Calculated properties

We ran PBEsol on MoW3Se12 (R-3, #148) and found that its atomic volume is 22 Å^3/atom. When Y3O (R-3c, #167) is calculated with vdW-DF-cx, the atomic volume is 22 Å^3/atom. When Cu2CdGeTeSe3 (Cm, #8) is calculated with r2SCAN+rVV10, the atomic volume is 24 Å^3/atom. We ran r²SCAN on KNaAg2C4N4 (P2/m, #10) (at p = 2 GPa) and found that its atomic volume is 17 Å^3/atom. When Sr2Ca4Bi3O2 (I4/mmm) is calculated with r2SCAN+rVV10, the atomic volume is 27 Å^3/atom. When Ba2PdAuP2 (P-6m2, #187) is calculated with HSE06, the atomic volume is 25 Å^3/atom. We ran r2SCAN+rVV10 on KNaPu2Br8 (P2/m, #10) and found that its atomic volume is 35 Å^3/atom. We ran r²SCAN on Ba2IrO4 (I4_1/acd, #142) and found that its atomic volume is 15 Å^3/atom. We ran PBEsol on MoIn4 (Im-3m) and found that its atomic volume is 25 Å^3/atom. We ran HSE06 on PdSi2 (Fm-3m, #225) and found that its atomic volume is 16 Å^3/atom. When GaGeS3 (C2/m, #12) is calculated with r2SCAN+rVV10, the atomic volume is 22 Å^3/atom. We ran r²SCAN on ZrNi2Sn (P6_3/mmc, #194) and found that its atomic volume is 16 Å^3/atom. In the lab, ZrNi2Sn (Fm-3m) shows a volume of 15.38 Å³/atom (diffraction).